Calculated properties

When Pd$_{6}$AuBi [P4/mmm] is calculated with DFT-r2SCAN, the 400–700 nm absorption cross section per volume of a sphere in water in the small-particle limit is 15 μm²/μm³ and the 700–1350 nm absorption cross section per volume of a sphere in water in the small-particle limit is 4.0 μm²/μm³.
We ran MS1 on NiAs-type aluminum arsenide and found that its mean atomic volume is 18.1 Å³ per atom. In experiments on AlAs (F-43m), the volume is 22.67 Å³/atom (diffraction).
We ran DFT-HSE06 on C on O's site next to F on O's site in β-Ga2O3 [C2/m] (remark: C_O–F_O(+6) may not be converged) and found that its net spin moment at charge +6 is 1 Bohr magnetons.
When cubic NaCs2SbCl6 is calculated with r2SCAN+rVV10, the average QTAIM atomic volume of Cs is 38.9 Å^3, the average QTAIM atomic volume of Na is 8.6 Å^3, the average QTAIM atomic volume of Sb is 17.8 Å^3 and the average QTAIM atomic volume of Cl is 33.3 Å^3.
When Pt(111) deposited on NiSi(011) is calculated with r2SCAN+rVV10 (remark: this method failed its lab check), the reversible work per unit area to separate the interface into two free surfaces is 4.05 J/m², the work of adhesion (capped at twice the metal surface energy) is 4.05 J/m² and the angle of contact is 22 °.
We ran DFT-r2SCAN on TaRu$_{3}$Si$_{2}$ [P4/mmm] and found that its Fermi-level DOS including spin-orbit effects is 0.55 per eV per atom and its cohesive energy including spin-orbit coupling is 6.44 eV/atom.
When ScGa$_{2}$AlO$_{6}$ [C2/c] is calculated with DFT-r2SCAN, the per-axis rms displacement of Sc atoms from equilibrium at 298 K is 0.067 Å, the per-axis rms displacement of Ga atoms from equilibrium at 298 K is 0.063 Å, the per-axis rms displacement of Al atoms from equilibrium at 298 K is 0.064 Å and the per-axis rms displacement of O atoms from equilibrium at 298 K is 0.071 Å.
We ran DFT-r2SCAN on SrRhGa$_{3}$ [I4mm] and found that its DOS at E$_{F}$ is 0.53 per eV per atom.
When SrBiSe$_{2}$F [P4/nmm] is calculated with r2SCAN+rVV10, the V$_{zz}$ at the Sr nucleus is 3.80 ×10²¹ V/m², the asymmetry parameter η of the Sr EFG tensor is 0.00, the abs(C$_{Q}$) for Sr is 28.0 MHz, the frequency of the uppermost Sr NQR line is 4.67 MHz, the V$_{zz}$ at the Bi nucleus is -47.0 ×10²¹ V/m² and the asymmetry parameter η of the Bi EFG tensor is 0.00.
When Ir$_{3}$GaGe$_{2}$ [P6/mmm] is calculated with DFT-r2SCAN, the average DOS within approximately ±0.2 eV of the Fermi level is 0.438 states/eV per atom.
We ran DFT-r2SCAN on MgZrAu4 [Cmmm] and found that its unscreened Drude plasma energy is 4.38 eV, its smallest eigenvalue of the unscreened plasma frequency tensor is 4.01 eV, its lowest plasmon excitation energy is 11.50 eV, its solar absorptance α$_{s}$ (opaque) is 49 %, its T$_{vis}$ of a 10 nm film is 22 % and its hyperbolic spectral bandwidth Δ(ħω) is 0.00 eV.
We ran r2SCAN+U on Pb(VO)$_{2}$(PO$_{4}$)$_{2}$ [P2$_{1}$/c] and found that its K$_{0}$ is 80 GPa.